First-principles data

r2SCAN+rVV10 run on cubic GaSb(110) covered by cubic PtAl(110) (remark: this method failed a lab check: work of separation) finished: work of separation = 1.72 J/m²
r2SCAN+rVV10 run on C14H14CoN2O4 (P-1) finished: elastic constant (C45) = -11.6 GPa, elastic constant (C46) = -5.3 GPa, elastic constant (C56) = 1.9 GPa
DFT-r2SCAN run on Li3Ce2MnS6 (C2/m) finished: plasma frequency = 0.20 eV, rms Fermi velocity = 0.17 ×10⁵ m/s, resistivity times mean free path = 210 ×10⁻¹⁶ Ω m², lowest plasma frequency = 0.08 eV, highest plasma frequency = 0.25 eV, resistivity times mean free path along best axis = 139 ×10⁻¹⁶ Ω m²
DFT-r2SCAN run on AuAl (P21/m), at 300 K finished: median free path (heat carriers) = 24 nm, median speed (heat carriers) = 1.8 km/s, median lifetime (heat carriers) = 12 ps
DFT-r2SCAN run on AgB4O6F(001) slab (C2), O-terminated, with BO beneath finished: outer atoms move out from slab middle (O) = -0.04 Å
PBEsol+DMFT run on Ag2MnSbSe4 (Pmn2_1) finished: largest lasting moment of a d shell in the paramagnet = 4.378 μB, largest instantaneous moment of a d shell = 4.435 μB
vdW-DF-C09 run on MoMnFeGa (F-43m) finished: elastic constant C44 = 136.6 GPa, Poisson's ratio (Hill average) = 0.304, longitudinal speed of sound in a polycrystal = 6.695 km/s, transverse speed of sound in a polycrystal = 3.554 km/s, elastic Debye temperature = 512.2 K
DFT-r2SCAN run on calcium metavanadate (C2/m), self-trapped hole (STH) finished: trapping energy = 0.50 eV, level above valence band = 1.39 eV, distortion energy = 0.89 eV
DFT-r2SCAN run on Zr3ON (R-3) finished: percent change of axes for 1 percent of volume (a) = 0.33, percent change of axes for 1 percent of volume (c) = 0.34
DFT-r2SCAN run on Pd5SbAs (P4/mmm) finished: plasma frequency = 4.70 eV, rms Fermi velocity = 4.44 ×10⁵ m/s, resistivity times mean free path = 11.9 ×10⁻¹⁶ Ω m², lowest plasma frequency = 4.61 eV, highest plasma frequency = 4.75 eV, resistivity times mean free path along best axis = 11.0 ×10⁻¹⁶ Ω m²
DFT-r2SCAN run on NiPt(100) slab (C2/m), Ni-terminated, with Pt beneath finished: moment within spheres of topmost atoms (Ni) = 1.06 μB, moment within spheres of topmost atoms (Pt) = 0.39 μB
DFT-r2SCAN run on Na2LiCdF6 (P21/c) finished: other spins edge below the valence band top = 0.26 eV, other spins edge above the conduction band bottom = 5.94 eV
DFT-r2SCAN run on Li2AgGeF8 (Cmmm) finished: electron density of states mass = 20 m_e, effective density of conduction states at 300 K = 2.2e+21 per cm³, distance to the next conduction band of its spin = 3.63 eV, hole mass = 3.7 m_e, hole density of states mass = 15 m_e, effective density of valence states at 300 K = 1.4e+21 per cm³
DFT-r2SCAN run on SrAg2Ta2O7 (Immm) finished: energy above hull = 56 meV/atom, cohesive energy = 6.06 eV/atom, density = 7.75 g/cm³, formation energy with spin-orbit coupling = -2.449 eV/atom
DFT-r2SCAN run on ZrIrPdAl (F-43m) finished: formation energy = -0.91 eV per atom
r2SCAN+rVV10 run on glassy Si23.3Al13.1O58.5N5.1 (remark: a learned potential made the glass) finished: density = 2.588 g/cm³, Young's modulus = 98.036 GPa, mean coordination of the cations = 4.120, mean bond length = 1.699 Å, formation energy = -2.845 eV/atom
DFT-HSE06 run on Ga4SiO8 (C2/m), Al replacing Si (remark: further charges may be stable) finished: transition level above valence band (+1/0) = 0.48 eV, transition level below conduction band (+1/0) = 4.11 eV, transition level above valence band (0/-1) = 0.69 eV, transition level below conduction band (0/-1) = 3.91 eV
DFT-r2SCAN run on Hf8NiIr3 (C222) finished: states at the Fermi level per eV per atom of its element (Hf 5d) = 1.00, states at the Fermi level per eV per atom of its element (Ni 3d) = 0.57, states at the Fermi level per eV per atom of its element (Ir 5d) = 0.39
DFT-r2SCAN run on B2 nickel monoaluminide (Pm-3m) finished: formation energy = -0.68 eV per atom [expt.: formation enthalpy = -118 kJ/mol, or -0.611 eV/atom (β′, 298 K)]
MS0 run on D019 YMg3 finished: density of states within about 0.2 eV of the Fermi level = 0.753 states/eV per atom
r2SCAN+rVV10 run on cubic IrP3(110) covered by tetragonal CuAlSe2(110) finished: work of separation = 1.39 J/m², shortest distance across = 2.28 Å, interface dipole = 0.405 eV
DFT-PBEsol run on ordered In0.25Al0.75P (P3m1), shear strain of +2.25% between the [0001] and [1-100] directions finished: static dielectric constant = 11.2
r2SCAN+rVV10 run on 3R-niobium diselenide finished: field gradient Vzz (Nb) = -7.84 ×10²¹ V/m², field gradient's asymmetry (Nb) = 0.00, quadrupole coupling size (Nb) = 60.7 MHz, highest NQR line (Nb) = 10.1 MHz [expt.: NbSe2 (P63/mmc): quadrupole coupling = 62 MHz (for Nb, roughly, for ⁹³Nb, above the charge-density-wave transition, by nuclear magnetic resonance)]
r2SCAN+rVV10 run on Lu3AlO6 (Cmc2_1) finished: shear modulus = 79 GPa, Young's modulus = 205 GPa
r2SCAN+U run on Tl2PbUBr8 (P-1) finished: energy above hull = 42 meV/atom, density = 5.29 g/cm³
DFT-HSE06 run on Tl5Ag3(P2S6)2 (C2/c) finished: calculated band gap = 2.56 eV
DFT-r2SCAN run on Ca2ThNpN4 (P2/m) finished: mean electron effective mass = 0.53 electron masses
DFT-r2SCAN run on B2 YRh finished: bulk modulus = 117 GPa
CAM-B3LYP run on MnGe4S5 (I4), spins alternating (101) planes finished: net magnetic moment = 0.00 μB per atom
r2SCAN+rVV10 shifted to the HSE06 gap run on K2SnS4 (C2/m) finished: refractive index at 589 nm (along b) = 2.07, refractive index at 589 nm (nearly perpendicular to the ab plane) = 2.10, refractive index at 589 nm (at 5° from a) = 2.31
DFT-r2SCAN run on LaIrP2 (R-3m) finished: states at Fermi level with spin-orbit coupling = 0.008 per eV per atom, cohesive energy with spin-orbit coupling = 5.46 eV/atom
isotropic Eliashberg theory in r2SCAN run on LiLaMg2 (F-43m) finished: superconducting temperature by isotropic Eliashberg theory in r2SCAN = 0.0 K